Calculated properties

DFT (r2SCAN) predicts that Ca$_8$H$_2$As$_4$O (I4/mmm) has an in-plane (ab) hole effective mass of 1.6 m_0 and a c-axis hole effective mass of 0.32 m_0.
DFT (r2SCAN) gives NaInOS (Pmc2$_1$) a c-axis hole effective mass of 1.1 m_0, an effective hole mass parallel to b of 3.0 m_0 and a hole eff. mass (a direction) of 3.9 m_0.
r2SCAN+rVV10 predicts that (H$_3$O)In(HPO$_3$)$_2$ (P6$_3$mc) has an in-plane (ab) hole effective mass of 1.9 m_0.
r2SCAN+rVV10 gives SrCd2Cl6 (P-31m) an in-plane (ab) hole effective mass of 2.9 m_0 and a c-axis hole effective mass of 5.3 m_0.
r2SCAN+U predicts that La$_2$ScVO$_6$ (P2$_1$/c) has a hole effective mass at 2 degrees from the direction perpendicular to the ab plane of 11 m_0, a hole mass 2° off the a-axis of 16 m_0 and an effective hole mass parallel to b of 20 m_0.
r2SCAN+U predicts that KTlUBr$_6$ (P$\bar{3}$1c) has an in-plane (ab) hole effective mass of 4.8 m_0.
r2SCAN+rVV10 gives InTe (R-3m) an in-plane (ab) hole effective mass of 1.1 m_0 and a c-axis hole effective mass of 0.097 m_0. Experimentally, InTe (I4/mcm) has a hole mass of 0.2 m_e (in the basal plane, ARPES) and a hole mass of 2 m_e (along c, ARPES).
DFT (r2SCAN) predicts that Ca$_2$ZnMoN$_4$ (Pmn2$_1$) has an effective hole mass parallel to b of 3.0 m_0, a c-axis hole effective mass of 5.8 m_0 and a hole eff. mass (a direction) of 5.9 m_0.
DFT (r2SCAN) gives Cs$_4$TeO$_5$ (I4) an in-plane (ab) hole effective mass of 49 m_0.
r2SCAN+U+rVV10 gives CsSrCrCl$_6$ (P312) an in-plane (ab) hole effective mass of 23 m_0 and a c-axis hole effective mass of 18 m_0.
r2SCAN+rVV10 gives RbCe$_2$SbS$_8$ (Cm) a m* of holes at 16° from the normal to (100) of 3.9 m_0, an effective hole mass parallel to b of 6.3 m_0 and a hole effective mass at 16° from the c axis of 7.5 m_0.
r2SCAN+U predicts that NaPb$_2$VF$_8$ (P$\bar{1}$) has an effective hole mass parallel to b of 19 m_0.
DFT (r2SCAN) predicts that Nb$_2$Co$_2$InBi (I$\bar{4}$2d) has an in-plane (ab) hole effective mass of 0.51 m_0 and a c-axis hole effective mass of 1.8 m_0.
r2SCAN+rVV10 predicts that C$_4$H$_{12}$O$_6$P$_2$ (P$\bar{1}$) has a m*$_h$ (20° off [1$\bar{1}$$\bar{1}$]) of 1.9 m_0, a m*$_h$ (25° off [110]) of 3.2 m_0 and a m*$_h$ (6° off [01$\bar{1}$]) of 14 m_0.
r2SCAN+U predicts that Mn$_2$Mo$_3$O$_8$ (P6$_3$mc) has an in-plane (ab) hole effective mass of 14 m_0.
DFT (r2SCAN) predicts that BaLaON (Pca2$_1$) has a c-axis hole effective mass of 1.5 m_0, a hole eff. mass (a direction) of 1.6 m_0 and an effective hole mass parallel to b of 5.4 m_0.
r2SCAN+U predicts that CrNpMoO$_6$ (P$\bar{3}$1c) has an in-plane (ab) hole effective mass of 3.7 m_0 and a c-axis hole effective mass of 2.1 m_0.
r2SCAN+rVV10 gives PbMgI$_4$ (C2/m) a hole effective mass at 9° from the c axis of 0.45 m_0, an effective hole mass parallel to b of 1.2 m_0 and a m* of holes at 9° from the normal to (100) of 1.4 m_0.
DFT (r2SCAN) predicts that Hf2ON2 (P1) has a m*$_h$ (3° off [101]) of 0.92 m_0, a m*$_h$ (16° off [1$\bar{1}$$\bar{1}$]) of 1.8 m_0 and an effective mass of holes at 19° to the ac-plane normal of 7.5 m_0.
DFT (r2SCAN) predicts that Sr$_2$Zn$_2$Sb$_2$O (P6$_3$/mmc) has an in-plane (ab) hole effective mass of 0.24 m_0 and a c-axis hole effective mass of 1.2 m_0.
DFT (r2SCAN) predicts that Sr$_3$Ga$_2$O$_5$Cl$_2$ (P2$_1$2$_1$2$_1$) has a c-axis hole effective mass of 11 m_0, a hole eff. mass (a direction) of 15 m_0 and an effective hole mass parallel to b of 18 m_0.
r2SCAN+U gives Li$_2$CuNiF$_6$ (P2$_1$/c) a hole effective mass at 10 degrees from the direction perpendicular to the ab plane of 49 m_0.
DFT (r2SCAN) gives Ba2CaSi2O6 (R-3m) an in-plane (ab) hole effective mass of 2.4 m_0 and a c-axis hole effective mass of 0.70 m_0.
r2SCAN+rVV10 gives RbKCu$_4$P$_2$ (I$\bar{4}$m2) an in-plane (ab) hole effective mass of 0.41 m_0 and a c-axis hole effective mass of 1.4 m_0.
r2SCAN+rVV10 predicts that RbZnAuSe$_2$ (Cmme) has a hole eff. mass (a direction) of 0.23 m_0, an effective hole mass parallel to b of 1.2 m_0 and a c-axis hole effective mass of 3.5 m_0.
r2SCAN+U predicts that KNiP3O9 (R3) has an in-plane (ab) hole effective mass of 10 m_0 and a c-axis hole effective mass of 14 m_0.
r2SCAN+rVV10 predicts that B3N3H6Cl6 (Pnma) has a c-axis hole effective mass of 4.8 m_0, an effective hole mass parallel to b of 5.8 m_0 and a hole eff. mass (a direction) of 44 m_0.
r2SCAN+rVV10 predicts that CaOsBr$_6$ (C2/m) has a hole effective mass at 5° from the c axis of 1.3 m_0, an effective hole mass parallel to b of 6.4 m_0 and a m* of holes at 5° from the normal to (100) of 8.9 m_0.
r2SCAN+rVV10 gives SbCl$_4$F (I$\bar{4}$) an in-plane (ab) hole effective mass of 28 m_0 and a c-axis hole effective mass of 31 m_0.
DFT (r2SCAN) gives GdBi2O4Br (P4/mmm) an in-plane (ab) hole effective mass of 1.1 m_0 and a c-axis hole effective mass of 1.0 m_0.
DFT (r2SCAN) gives beta-OsP4 (P-1) a m*$_h$ (10° off [1$\bar{1}$1]) of 0.37 m_0, a m*$_h$ (24° off [110]) of 0.97 m_0 and a m*$_h$ (13° off [011]) of 1.2 m_0.
r2SCAN+U gives CsCoInF6 (Imma) a hole eff. mass (a direction) of 3.2 m_0 and a c-axis hole effective mass of 39 m_0.